Calculated properties

LaCo2Ge2 in P4/nmm
functional: r2SCAN
energy above the hull (EAH): 78 meV/atom
cohesive energy (E$_{coh}$): 4.69 eV per atom
electronic density of states at the Fermi level N(E$_{F}$): 0.73 per eV per atom
bare Sommerfeld coefficient: 8.55 mJ/(mol K²)
ρ$_{calc}$: 7.80 g/cm^3

pilsenite (Bi4Te3) in R-3m
functional: PET-OMAD-S (machine-learned potential)
softest optical mode frequency at q = 0 (negative if unstable): 35.45 cm^-1
mean linear expansion coefficient α at 300 K: 13.59 10⁻⁶/K
average Grüneisen parameter at 300 K: 1.171
isobaric heat capacity C$_{p}$ at T = 300 K: 174.93 J/(mol K)
S(298.15 K): 372.12 J/(mol K)
expt.: standard entropy 385.2 J/(mol K) (powder, 298 K, EMF of concentration cells)

BaEuAsI in #160
functional: r²SCAN+rVV10
energy above the hull (EAH): 17 meV/atom
cohesive energy (E$_{coh}$): 3.98 eV per atom
electronic density of states at the Fermi level N(E$_{F}$): 0.29 per eV per atom
bare Sommerfeld coefficient: 2.76 mJ/(mol K²)
ρ$_{calc}$: 5.56 g/cm^3
SOC-corrected formation energy: -1.693 eV per atom

MgAgBi in #216
functional: r²SCAN+rVV10, harmonic, at constant volume
molar heat capacity at constant volume at 298 K (harmonic, r²SCAN): 72.6 J/(mol K)

double perovskite LiNd$_{2}$IrO$_{6}$
functional: r2SCAN
isochoric heat capacity C$_{V}$ at T = 50 K: 35 J/(mol K)
isochoric heat capacity C$_{V}$ at T = 100 K: 83 J/(mol K)
isochoric heat capacity C$_{V}$ at T = 200 K: 159 J/(mol K)
isochoric heat capacity C$_{V}$ at T = 298 K: 197 J/(mol K)
isochoric heat capacity C$_{V}$ at T = 600 K: 234 J/(mol K)
isochoric heat capacity C$_{V}$ at T = 1000 K: 244 J/(mol K)

Sr5Al5Sn in P-6m2
functional: r2SCAN
energy above the hull (EAH): 2 meV/atom
cohesive energy (E$_{coh}$): 3.16 eV per atom
electronic density of states at the Fermi level N(E$_{F}$): 0.35 per eV per atom
bare Sommerfeld coefficient: 8.9 mJ/(mol K²)
ρ$_{calc}$: 3.61 g/cm^3
SOC-corrected formation energy: -0.419 eV per atom

Sr$_{3}$Cu$_{2}$Si$_{4}$ in #12
functional: r2SCAN
energy above the hull (EAH): 17 meV/atom
cohesive energy (E$_{coh}$): 4.03 eV per atom
electronic density of states at the Fermi level N(E$_{F}$): 0.41 per eV per atom
bare Sommerfeld coefficient: 8.73 mJ/(mol K²)
ρ$_{calc}$: 4.10 g/cm^3

Y2Cu3Al9 in C2/c
functional: r2SCAN
energy above the hull (EAH): 90 meV/atom
cohesive energy (E$_{coh}$): 4.04 eV per atom
electronic density of states at the Fermi level N(E$_{F}$): 0.34 per eV per atom
bare Sommerfeld coefficient: 11.2 mJ/(mol K²)
ρ$_{calc}$: 4.34 g/cm^3

B1 indium mononitride (InN)
functional: PBEsol
mean linear expansion coefficient α at 300 K: 11.28 10⁻⁶/K
average Grüneisen parameter at 300 K: 2.150
isobaric heat capacity C$_{p}$ at T = 300 K: 43.48 J/(mol K)
S(298.15 K): 48.26 J/(mol K)
expt.: InN (P63mc): standard entropy 10.4 cal/(mol K) (298.15 K); InN (wurtzite, P63mc): linear thermal expansion coefficient 3.8 10⁻⁶/K (298 K), heat capacity 41.22 J/(mol K)

TiNbN in P3m1
functional: r2SCAN
energy above the hull (EAH): 70 meV/atom
cohesive energy (E$_{coh}$): 6.54 eV per atom
electronic density of states at the Fermi level N(E$_{F}$): 0.27 per eV per atom
bare Sommerfeld coefficient: 1.92 mJ/(mol K²)
ρ$_{calc}$: 6.61 g/cm^3

Ni$_{13}$Pd$_{2}$ in #2
functional: r²SCAN, harmonic, at constant volume
molar heat capacity at constant volume at 298 K (harmonic, r²SCAN): 348 J/(mol K)

Mn$_{2}$CoAl in #216
functional: r2SCAN
vibrational entropy S$_{vib}$ at T = 50 K: 3.6 J/(mol K)
vibrational entropy S$_{vib}$ at T = 100 K: 21.2 J/(mol K)
vibrational entropy S$_{vib}$ at T = 200 K: 64.0 J/(mol K)
vibrational entropy S$_{vib}$ at T = 298 K: 97.6 J/(mol K)
vibrational entropy S$_{vib}$ at T = 600 K: 162.8 J/(mol K)
vibrational entropy S$_{vib}$ at T = 1000 K: 213.2 J/(mol K)

Ca4MgRu in C2/c
functional: r2SCAN
energy above the hull (EAH): 79 meV/atom
cohesive energy (E$_{coh}$): 2.68 eV per atom
electronic density of states at the Fermi level N(E$_{F}$): 0.69 per eV per atom
bare Sommerfeld coefficient: 9.78 mJ/(mol K²)
ρ$_{calc}$: 2.53 g/cm^3

InBi in Immm
functional: r²SCAN+rVV10
energy above the hull (EAH): 35 meV/atom
cohesive energy (E$_{coh}$): 2.60 eV per atom
electronic density of states at the Fermi level N(E$_{F}$): 0.41 per eV per atom
bare Sommerfeld coefficient: 1.94 mJ/(mol K²)
ρ$_{calc}$: 9.17 g/cm^3
SOC-corrected formation energy: -0.007 eV per atom

amorphous Ni57Zn43
functional: r2SCAN
remark: a learned potential made the glass; some cells are partly ordered
vibrational entropy S$_{vib}$ at 300 K: 3.98 k_B per atom
zero point energy E$_{ZP}$: 32.3 meV/atom

CaFe$_{2}$SiP in #107
functional: PBEsol+DMFT
Sommerfeld parameter γ: 13.395 mJ/(mol K²)